DFT results

Experiment gives HC(NH2)2SnI3 (Amm2) an electronic permittivity of 8 (film, doped, Drude-Lorentz fit of mid-infrared reflectance near 1710 cm-1). HSE06 gives alpha-HC(NH2)2SnI3 [Amm2] an electronic permittivity of 5.98, a refractive index of 2.44, a birefringence of 0.102, a reflectance below the gap of 0.176 and an electronic polarisability of 38.3 Å³ per formula unit. r²SCAN+rVV10 predicts that orthorhombic antimony selenide (101) with a tetragonal dihafnium silicide (101) overlayer has a shortest distance across of 2.43 Å and an interface dipole of -1.91 eV. r²SCAN+rVV10 gives C11H14ClNO [P-1] a volume of 8.9 Å³ per atom. r²SCAN+rVV10 gives BaSrGa [I4mm, no. 107] a plasma frequency of 3.29 eV, a rms Fermi velocity of 5.00 ×10⁵ m/s, a resistivity times mean free path of 24.6 ×10⁻¹⁶ Ω m², a lowest plasma frequency of 2.44 eV, a highest plasma frequency of 3.64 eV and a resistivity times mean free path along best axis of 20.2 ×10⁻¹⁶ Ω m².